Calculated properties

Task: estimate the PBEsol result for W2IrCu (Pmm2).
Answer: lowest zone-center optical phonon frequency (negative if imaginary) 85.63 1/cm

Task: estimate the PBEsol result for ZrPtGe (F-43m, #216) ((111) in-plane biaxial strain of -1%).
Answer: arithmetic mean of the Voigt and Reuss shear moduli 66.32 GPa, E_Hill 175.9 GPa, energy relative to the unstrained structure 3.787 meV per atom, ⟨σ_∥⟩ (tension positive) -2.920 GPa and ν_H 0.326

Q: What does non-SCC DFTB (tight binding) give for cubic boron nitride (+1% biaxial (111) strain at constant perpendicular cell length)?
A: The electron effective mass m* is 0.54 m_e.

Task: estimate the r2SCAN result for cubic zirconium mononitride ((001) in-plane biaxial strain of +1.2%).
Answer: (ρλ)_ab 6.911 10⁻¹⁶ Ω m², ρλ product along [001] 6.622 10⁻¹⁶ Ω m², energy relative to the unstrained structure 6.514 meV per atom and ⟨σ_∥⟩ (tension positive) 6.848 GPa

Q: What does r2SCAN give for LiMoZn₆ (Fm-3m, #225)?
A: The ΔH_f is -0.17 eV atom⁻¹.

Q: What does Boltzmann equation in PET-MAD (on a structure that the potential relaxed and DFT didn't) give for HgGeTeO₆ (P312, #149) (temperature: 300)?
A: The average lattice thermal conductivity at 300 K from the Boltzmann transport equation with a machine-learned potential is 5.00 W/mK, the maximum directional lattice thermal conductivity κ_lat at T = 300 K (BTE with MLIP force constants) is 6.20 W/mK, the smallest eigenvalue of κ_lat (ML potential, phonon BTE, T = 300 K) is 2.70 W/mK, the κ_ph anisotropy ratio (max/min, 300 K, MLFF + BTE) is 2.32, the isotropic average of κ_l at 300 K in the absence of isotopic disorder (MLFF-based Boltzmann transport calculation) is 5.10 W/mK and the avg. phonon linewidth/frequency (300 K, BTE, ML potential) is 1.5 %.

Q: What does PBE give for K3BO3 (Cmcm)?
A: The ΔH_f is -1.89 eV atom⁻¹.

Q: What does MEAM (force field) give for diamond (carbon) (-0.8% strain applied along the [001] axis)?
A: The lowest zone-center optical phonon frequency (negative if imaginary) is 735.9 1/cm.

Task: estimate the r²SCAN+U result for iron sesquioxide (P-1, #2).
Answer: mean atomic volume 11.0 Å³/atom
As measured, Fe2O3 (R-3c) has a volume of 10.06 Å³/atom (diffraction).

Task: estimate the PBE result for BeZnS₂ (P3m1, #156).
Answer: ΔH_f -0.89 eV atom⁻¹

Task: estimate the r2SCAN result for an atomically thin sheet of tantalum(IV) sulfide (2L, θ = 180°, S atop S).
Answer: work function Φ 5.14 eV

Q: What does r²SCAN+rVV10 give for InRe₃Se₄Br₂ (C2/m, #12)?
A: The ΔH_f is -0.55 eV atom⁻¹.

Task: estimate the r2SCAN result for gadolinium oxyfluoride (P6₃/m, #176) (remark: the magnetic order is undecided).
Answer: net magnetic moment μ 0.00 Bohr magnetons per atom

Task: estimate the BEEF-vdW against the same mixture result for RuSb (Pnma, #62) (compare: mixture).
Answer: formation energy from competing phases (BEEF-vdW) 63 meV per atom

Q: What does r2SCAN give for NaRh₃B₂ (P6/mmm, #191)?
A: The ΔH_f is -0.41 eV atom⁻¹.

Q: What does r2SCAN give for α-yttrium dicarbide (-2% strain applied along the [001] axis) (remark: without LO-TO splitting)?
A: The highest phonon wavenumber at q = 0 (without LO–TO splitting) is 1720 1/cm.